Computed values

Crystal & Space group & System & Theory & Remark & Result & experimental value \\
\hline
LiPd4HgP & P4/mmm & - & DFT (r2SCAN) & - & Pd 4d orbital occupancy per atom 9.3; occupied Pd 4d band center relative to the Fermi level -3.14 eV; Hg 5d orbital occupancy per atom 9.9; occupied Hg 5d band center relative to the Fermi level -7.60 eV; P 3p orbital occupancy per atom 3.5; occupied P 3p band center relative to the Fermi level -5.43 eV & - \\
ScHfIn & I4mm & - & DFT (r2SCAN) & - & lightness in the CIE L*a*b* color space 77; a* coordinate in CIELAB color space 1; b* -1; colour coordinate C* (CIELAB) 1 & - \\
TlPbFCl₂ & P2₁/m, No. 11 & - & HISS & - & theoretical band gap 4.40 eV & - \\
K$_3$AsF$_6$ & P2$_1$/c & - & DFT (r2SCAN) & - & E_above_hull 71 meV/atom; E$_{coh}$ 3.74 eV atom⁻¹; density 2.91 g/cm³ & - \\
InSbTe & R$\bar{3}$m & - & r2SCAN+rVV10 & - & ΔH$_f$ -0.26 eV atom⁻¹ & - \\
Cs3TaS4 & Pnma & - & hybrid DFT (HSE06) & - & theoretical E$_g$ (direct) 3.93 eV; theoretical E$_g$ (with SOC) 3.91 eV; theoretical minimum direct band gap with spin-orbit coupling 3.91 eV & - \\
SrZn$_2$Ge$_2$ & I4/mmm & neutral vacancy on the Zn sublattice (V$_{Zn}$), Zn-rich & DFT (r2SCAN) & - & energy of formation with atoms fixed at their unrelaxed positions 0.39 eV & - \\
CeMgAg & P-62m & - & DFT (r2SCAN) & - & ΔH$_f$ -0.20 eV atom⁻¹ & - \\
CsCoScCl$_6$ & C2 & - & hybrid DFT (HSE06) & - & maximum magnitude of the atomic-sphere moment μ(Co) 2.69 μ_B & - \\
LuWO4Cl & P-1 & - & DFT (r2SCAN) & - & Fröhlich polaron constant α of conduction electrons 4.00; electron polaron binding energy 199 meV; electron-polaron mass m$_{pol}$ 4.4 m_e; hole Fröhlich coupling constant 5.13; polaron binding energy for holes 259 meV; ⟨ħω_LO⟩ 47 meV & - \\
Pd6AlSn & P4/mmm & - & DFT (r2SCAN) & - & bare conduction-electron plasma energy E$_p$ 4.16 eV; lowest principal unscreened plasma frequency 4.08 eV; −ε$_1$/ε$_2$ at 633 nm 0.11; solar energy absorption of an opaque layer 38 %; visible light transmittance of a 10 nm film 15 %; hyperbolic window width 0.00 eV & - \\
Ca$_3$Ga$_4$O$_9$ & Cmm2 & - & r2SCAN+rVV10 & - & shear modulus G 44 GPa; Young's modulus (Y) 116 GPa & - \\
NiSb$_2$(010) on top of BaWO$_4$(001), fit 4 & - & - & r2SCAN+rVV10 with HSE06 band edges & this method failed a lab check: a barrier's change between two metals on one substrate & Schottky barrier to the conduction band 2.44 eV; Schottky barrier to the valence band 3.78 eV & - \\
WO$_3$ & P4/nmm & +0.75% shear strain between [001] and [100] & AM05 & - & E$_{strained}$ − E$_{unstrained}$ 0.149 meV/atom; shearing stress 0.450 GPa & - \\
MgTi3O6 & R-3 & - & r2SCAN+U shifted to the HSE06 gap & - & threshold energy for direct absorption of 10 per micrometer 1.78 eV & - \\
Pt$_2$VO$_7$ & Cc & no spin & r2SCAN+rVV10 & - & density 8.81 g/cm³; E$_{coh}$ 4.93 eV atom⁻¹; N(E$_F$) 0.525 per eV per atom & - \\
Na2MgTe2 & Ibam & - & r2SCAN+rVV10 & - & bulk modulus K 22 GPa & - \\
Cs$_2$HoNp$_3$O$_{12}$ & R$\bar{3}$m & - & hybrid DFT (HSE06) & 4f levels left out & theoretical energy gap for one spin direction 3.44 eV & - \\
alpha-SnSe & Pnma & - & optB86b-vdW & - & theoretical band gap 0.50 eV & band gap = 0.83 eV (orthorhombic Pnma layered, 295 K, near-infrared absorption spectroscopy) \\
hexagonal ZnS(0001)A [4H polytype] covered by WSi$_2$(110) & - & - & r2SCAN+rVV10 & this method failed a lab check: work of separation & ideal work of separation (W$_{sep}$) 1.38 J m⁻² & - \\
V$_3$Rh$_4$Pt & Pmma & - & DFT (r2SCAN) & - & average net Bader charge per V atom 1.12 e; average net Bader charge per Rh atom -0.65 e; average net Bader charge per Pt atom -0.73 e & - \\
Ba$_2$GaSbO & P2$_1$/m & - & r2SCAN with spin–orbit coupling & The undoped crystal's own electrons and holes change the coefficient by 10 μV/K or more up to 10¹⁹ per cm³ at 600 K and up to 10²⁰ at 900 K, and the second set's often at heavier doping and lower temperature too. Those values, of which some even have their sign reversed, hang on the gap, and on giving electrons and holes the same relaxation time. r2SCAN usually makes a gap too narrow. HSE06 gives these bands a gap of 0.51 eV & intrinsic Seebeck coefficient along the direction of highest electrical conductivity at 300 K -268 μV/K; intrinsic Seebeck coefficient along the direction of highest electrical conductivity at 600 K -181 μV/K; intrinsic Seebeck coefficient along the direction of highest electrical conductivity at 900 K -145 μV/K; thermoelectric power of the undoped crystal along its second-best conducting axis at 300 K -342 μV/K; thermoelectric power of the undoped crystal along its second-best conducting axis at 600 K -156 μV/K; thermoelectric power of the undoped crystal along its second-best conducting axis at 900 K -99 μV/K & - \\
NiReF$_6$ & R$\bar{3}$ & - & r2SCAN+U & - & Ni-site V$_{zz}$ -0.22 ×10²¹ V/m²; quadrupole asymmetry parameter for nickel 0.00; magnitude of the Ni quadrupole coupling constant 0.872 MHz; highest pure quadrupole resonance frequency of nickel 0.436 MHz; Re-site V$_{zz}$ -2.24 ×10²¹ V/m²; quadrupole asymmetry parameter for rhenium 0.00 & - \\
LiAlS2 & Pna21 & (100) surface & DFT (r2SCAN) & - & surface energy γ 0.67 J m⁻² & - \\